Computed values

formula  space group  system  theory  volume per atom [Å³ per atom]  experimental value
Ba2ZnBi2  Ibam  +2.4% strain applied along the [010] axis  MACE-MPA-0 (machine-learned potential)  39.1  unstrained Ba2ZnBi2 (Ibam): volume 36.96 Å³/atom (200 K, diffraction)